DFT results

Co3B7O13I (R3c); r2SCAN+U; compression modulus 155 GPa
HfTiInC (hafnium titanium indium carbide) (#186); DFT-r2SCAN; reflectivity for light of wavelength 450 nm 47 %; reflectivity for light of wavelength 550 nm 52 %; reflectivity for light of wavelength 633 nm 51 %; reflectivity for light of wavelength 650 nm 50 %
carbon dioxide (CO₂) (#136); rVV10 (remark: doubtful: two programs disagree under rVV10); V/N 13.6 Å³/atom; vs experimental value: CO2 (Pa-3): volume = 14.82 Å³/atom (150 K, diffraction)
P42/mnm MgF2(101) on P42/mnm MoO2(100); r2SCAN+rVV10 (remark: this method missed its lab check); out-of-plane static dielectric constant of the film 4.81
AcBeBrF₄ (#12); DFT-r2SCAN; main component Vzz of the EFG tensor at Br 7.09 ×10²¹ V/m²; Br-site field-gradient asymmetry parameter 0.45; Br quadrupolar coupling constant CQ (absolute value) 52.9 MHz; highest NQR transition frequency for Br 27.3 MHz
C₁₁H₁₁BrN₂O₂ (#4); r2SCAN+rVV10; C 2p orbital occupancy per atom 2.8; mean energy of the filled carbon 2p states measured from the valence band edge -5.26 eV; H 1s orbital occupancy per atom 0.6; mean energy of the filled hydrogen 1s states measured from the valence band edge -6.12 eV; O 2p orbital occupancy per atom 4.4; mean energy of the filled oxygen 2p states measured from the valence band edge -4.16 eV
anatase TiO2 (I41/amd), +1.5% uniaxial strain along [100]; DFT-r2SCAN; lowest Γ-point phonon frequency excluding acoustic modes (imaginary reported as negative) 111.9 cm^-1; one-third of the trace of the high-frequency dielectric tensor 6.022; n_avg (long-wavelength limit, mean over directions) 2.454; vs experimental value: unstrained TiO2 (anatase, I41/amd): electronic permittivity = 6.25 (single crystal, from square of refractive index), refractive index = 2.5
intermetallic Y₂Cu₂Sn (#71); DFT-r2SCAN; Fermi-level density of states 0.67 per eV per atom
pharmacolite (CaHAsO₄·2H₂O); r2SCAN and r2SCAN+rVV10; max. polar LO freq. 3604 cm^-1
YFeGe₂O₇ (#12); r2SCAN+U; avg. spin mag. moment per Fe (own + induced) 5 μB
Na3GdBr3Cl3 (R3); r2SCAN+rVV10; magnetic moment at the Gd site 6.95 μB
intermetallic Ca₃Y₃Sn₄ (#38); DFT-r2SCAN; compression modulus 52 GPa
GdIrBr₆ (gadolinium iridium bromide) (#5); r2SCAN+rVV10; V/N 29.6 Å³/atom
Hf₃S₂SeTe₃, neutral Se on the Te site in a sheet, 36-atom cell; DFT-r2SCAN; out-of-plane distance between the outermost atoms 3.356 Å; average displacement of first-nearest-neighbor atoms away from the defect site -0.018 Å; max. displacement of host atoms 0.048 Å
intermetallic CaLa₃Cu₂ (#26); DFT-r2SCAN; Fermi-level density of states 0.95 per eV per atom
La8InAl2 (Immm); DFT-r2SCAN; V/N 32.0 Å³/atom